Computed values

- (AlxRh1−x)2O3 (x = 0.25) (R-3c), randomly mixed alloy: HSE06 calculated energy band gap 2.90 eV
- film of I-42d MgGeAs2(100) on I-42d CdSnP2(100), fit 2: r2SCAN+rVV10 with dielectric-dependent hybrid r2SCAN band edges (remark: not checked against measurements) E_v(MgGeAs2) - E_v(CdSnP2) -0.03 eV, E_c(MgGeAs2) - E_c(CdSnP2) 0.37 eV
- cubic NiW (Pm-3m): PBEsol+DMFT maximum long-time d-shell magnetic moment in the paramagnetic phase 0.094 Bohr magnetons, largest unscreened (instantaneous) d-shell local moment 1.059 Bohr magnetons, effective mass enhancement 1.175
- orthorhombic CrGe2 (Pnma), (001) face, film thickness 16.3 Å: PET-OMat-S (machine-learned potential) surface energy σ 1.63 J m⁻²
- rhombohedral Ga6AlN7 (R3m): LDA (remark: doubtful: it includes the strain energy of another functional's geometry) ΔE_f -1.08 eV/atom
- tetragonal Li2BaCl4 (I-42d): r2SCAN+rVV10 shifted to the HSE06 gap ordinary refractive index at 589 nm 1.69, real part of the refractive index for E ∥ c at 589 nm 1.68
- rhombohedral SrAg2PbBr6 (R-3): r2SCAN+rVV10 calculated energy band gap 3.32 eV
- tetragonal Mn2ZrSe4 (P4122): r²SCAN E_above_hull 44 meV atom⁻¹, atomisation energy per atom 4.35 eV/atom, mass density 5.06 g cm⁻³
- orthorhombic TiGeTe4 (Cmc21): r2SCAN+rVV10 E_exf 23.0 meV/Å^2, exfoliation energy 81 meV atom⁻¹, monolayer ionization energy 4.79 eV, monolayer EA 4.15 eV
- orthorhombic CaGa2Se2S2 (Cccm), T/K = 300: r²SCAN median v_g (heat carriers, lowest-κ direction) 1.9 km/s, median lifetime of heat-carrying phonons along the direction of lowest thermal conductivity 4.9 ps
- CsSrCuBr4 (P21/m): r2SCAN + spin-orbit coupling valence-band spin splitting 0.00 meV, spin-splitting coefficient α_VB 0.00 eV Å, spin-orbit-induced spin splitting in the conduction band 0.00 meV, k-linear conduction-band spin-splitting coefficient 0.00 eV Å
- trigonal Ba3MgTa2S9 (P-3m1): mBJ effective mass of electrons 0.37 m0
- K2Si4O9 (P-1): r²SCAN V/N 15.8 Å3/atom [experimental value: K2Si4O9 (P63/m): volume = 12.00 Å³/atom (diffraction)]
- orthorhombic BaCu3InS4 (Ama2), electrons in the conduction band: HSE06 + spin-orbit coupling S at carrier concentration 1e+18 cm⁻³ and T = 600 K -415 uV/K, S at carrier concentration 1e+19 cm⁻³ and T = 600 K -224 uV/K, S at carrier concentration 1e+20 cm⁻³ and T = 600 K -78 uV/K
- tetragonal ordered Mg0.75Cd0.25Te (P-4m2), magnesium-on-cadmium antisite, at the defect's most favorable μ limit: r2SCAN+rVV10 with HSE06 band edges E_form (E_F at midgap) -0.03 eV
- trigonal Sc2CoCuSn2 (P3m1): r²SCAN V/N 18.9 Å3/atom
- NiPdP (P4/nmm): r²SCAN wavelength of the dip in R(λ) 650 nm, R_min at the reflectivity dip 39 %
- triclinic C2H7N3O2 (P-1), under 4 GPa: PET-OMat-S+D3(BJ) (machine-learned potential) V/N 6.9 Å3/atom [experimental value: C2H7N3O2 (P-1) at ambient pressure: volume = 7.98 Å³/atom (293 K, diffraction)]
- orthorhombic TlSn2SbO8 (Cmmm): r²SCAN conduction-band density-of-states effective mass 0.18 m0, effective conduction band density of states (300 K) 1.9e+18 cm^-3, splitting between the lowest and second-lowest conduction bands 4.00 eV, valence-band hole effective mass 1.3 m0, m_dh* 3.9 m0, effective density of states in the valence band at 300 K 1.9e+20 cm^-3
- cubic NaSrP (F-43m), elements: metals: r²SCAN minimum site-exchange energy of two unlike atoms 0.61 eV
- PbBi2MgTi2O9 (P3c1): HSE06 calculated energy band gap 3.76 eV
- B20 PtAl, chromium substitutional on platinum, 1/32 substitution: HSE06 (remark: doubtful) substitution energy 1.89 eV
- YbPb2P2 (R-3m): r2SCAN+rVV10 absorption cross section per unit volume of a small sphere in water from 400 to 700 nm 6.4 μm²/μm³, absorption cross section per unit volume of a small sphere in water from 700 to 1350 nm 4.3 μm²/μm³
- Ti5Rh3 (Im-3m): TM density of states N(E) averaged over approximately E_F ± 0.2 eV 1.172 states/eV per atom